When Sr₃Fe₂GaO₉ (P3̄m1, No. 164) is calculated with r2SCAN+U, the cell volume per atom is 11.4 Å³/atom.

When Ga₄SnS₈ (R3m, No. 160) is calculated with HSEsol, the cell volume per atom is 19.6 Å³/atom.

When Zr(SeO3)2 (P-3m1) is calculated with r2SCAN+rVV10, the cell volume per atom is 15.6 Å³/atom.

When Ir₅Ge (C2/m, No. 12) is calculated with PET-MAD-S 1.6 (machine-learned potential), the cell volume per atom is 14.3 Å³/atom.

When Ba₂Sc₂O₅ (Ima2, No. 46) is calculated with DFT (r2SCAN), the cell volume per atom is 16.3 Å³/atom.

When NpH3 (P-3m1) is calculated with DFT-PBEsol, the cell volume per atom is 9.2 Å³/atom.

We ran DFT-PBEsol on YIr (P6₃/mmc, No. 194) and found that its cell volume per atom is 22.3 Å³/atom. In experiments on YIr (Pm-3m), the volume is 19.65 Å³/atom (diffraction).

When NaCa₂Cl₅ (Cmcm, No. 63) is calculated with r2SCAN+rVV10, the cell volume per atom is 29.6 Å³/atom.

We ran r2SCAN+U on Rb2KNiF6 (I4/mmm) and found that its cell volume per atom is 16.6 Å³/atom.

When Ag2Si (Immm) is calculated with PET-OMAD-S (machine-learned potential), the cell volume per atom is 16.0 Å³/atom.

When K₂HfTeO₆ (Fm3̄m, No. 225) (uniaxial strain ε = +1.2% along [001]) is calculated with DFT (r2SCAN), the cell volume per atom is 12.9 Å³/atom.

We ran revPBE on EuCdGeS₄ (Ama2, No. 40) and found that its cell volume per atom is 25.6 Å³/atom.